Computed values

* C2H4CdCl2N4 in #14: r²SCAN+rVV10 E_hull 83 meV per atom, cohesive energy per atom 4.14 eV atom⁻¹, ρ 2.80 g/cm3
* CsF3KNa in #11: r²SCAN E_hull 35 meV per atom, cohesive energy per atom 3.75 eV atom⁻¹, ρ 3.65 g/cm3
* F6K2NiRh in #139: r²SCAN+U E_hull 99 meV per atom, ρ 4.19 g/cm3
* Cl8Ga2NaTl in #148: r²SCAN+rVV10 E_hull 0.0 meV per atom, cohesive energy per atom 3.22 eV atom⁻¹, ρ 3.46 g/cm3, SOC-corrected formation energy -1.536 eV atom⁻¹
* CaF6Pa in #225: r²SCAN E_hull 46 meV per atom, cohesive energy per atom 5.85 eV atom⁻¹, ρ 3.62 g/cm3, SOC-corrected formation energy -4.131 eV atom⁻¹
* CaNpO6Pd in #163: r²SCAN E_hull 31 meV per atom, cohesive energy per atom 5.35 eV atom⁻¹, ρ 6.45 g/cm3, SOC-corrected formation energy -2.323 eV atom⁻¹
* CoGe2O6Sr in #15: r²SCAN+U (remark: One compound that might be among its lowest competing phases, Co29Ge13O56 (from the Materials Project, space group R3, with 98 atoms in its primitive cell), went uncalculated, so the energy above the hull may be too low) E_hull 0.0 meV per atom
* Bi2CeLi3Se6 in #12: r²SCAN E_hull 0.0 meV per atom, cohesive energy per atom 3.56 eV atom⁻¹, ρ 5.88 g/cm3
* Mn3O12Si3V2 in #2: r²SCAN+U E_hull 14 meV per atom, ρ 4.34 g/cm3
* Ra2S4V in #11: r²SCAN+rVV10 E_hull 0.0 meV per atom, cohesive energy per atom 4.79 eV atom⁻¹, ρ 5.25 g/cm3, SOC-corrected formation energy -1.844 eV atom⁻¹
* O9PaRb3U2 in #164: r²SCAN E_hull 0.0 meV per atom, cohesive energy per atom 6.25 eV atom⁻¹, ρ 7.46 g/cm3, SOC-corrected formation energy -3.264 eV atom⁻¹
* BiIn3S4 in Cc: r²SCAN+rVV10 E_hull 118 meV per atom, cohesive energy per atom 3.39 eV atom⁻¹, ρ 5.57 g/cm3, SOC-corrected formation energy -0.532 eV atom⁻¹
* Br8Fe2HgRb in #2: r²SCAN+U+rVV10 E_hull 70 meV per atom, ρ 4.30 g/cm3, SOC-corrected formation energy -0.845 eV atom⁻¹
* CeCl6CsIn2 in #146: r²SCAN+U E_hull 59 meV per atom, ρ 3.21 g/cm3
* C8H20Br4N2Pb in P21/c: r²SCAN+rVV10 E_hull 111 meV per atom, cohesive energy per atom 3.92 eV atom⁻¹, ρ 2.71 g/cm3, SOC-corrected formation energy -0.287 eV atom⁻¹
* CdCl8Ge2Sn in #2: r²SCAN+rVV10 E_hull 57 meV per atom, cohesive energy per atom 3.04 eV atom⁻¹, ρ 3.36 g/cm3, SOC-corrected formation energy -1.082 eV atom⁻¹
* K2Be(SO4)2·2H2O in P21/c: r²SCAN E_hull 0.0 meV per atom, cohesive energy per atom 4.32 eV atom⁻¹, ρ 2.25 g/cm3
* LaGdHf2O7 in Imma: r²SCAN E_hull 1 meV per atom, cohesive energy per atom 7.51 eV atom⁻¹, ρ 8.40 g/cm3, SOC-corrected formation energy -3.819 eV atom⁻¹
* lepidocrocite (FeHO2) in #63: r²SCAN+U E_hull 60 meV per atom, ρ 4.19 g/cm3 [expt.: density 3.973 g/cm³ (γ (lepidocrocite), 298 K, X-ray density)]
* C10H10N2O6 in P21/c: r²SCAN+rVV10 E_hull 226 meV per atom, cohesive energy per atom 5.00 eV atom⁻¹, ρ 1.72 g/cm3
* Pb2BiF11 in Ibam: r²SCAN E_hull 17 meV per atom, cohesive energy per atom 3.47 eV atom⁻¹, ρ 6.29 g/cm3, SOC-corrected formation energy -2.119 eV atom⁻¹
* Nb2O15Pb2Se4 in #15: r²SCAN E_hull 0.0 meV per atom, cohesive energy per atom 4.68 eV atom⁻¹, ρ 5.30 g/cm3, SOC-corrected formation energy -1.550 eV atom⁻¹ [expt.: Nb2O15Pb2Se4 (monoclinic): density 5.403 g/cm³ (calculated from X-ray cell)]
* WMoTe3Se in P-6m2: r²SCAN+rVV10 E_hull 51 meV per atom, cohesive energy per atom 4.39 eV atom⁻¹, ρ 8.44 g/cm3, SOC-corrected formation energy -0.266 eV atom⁻¹
* C2O6Ti in #14: r²SCAN E_hull 47 meV per atom, cohesive energy per atom 6.08 eV atom⁻¹, ρ 2.67 g/cm3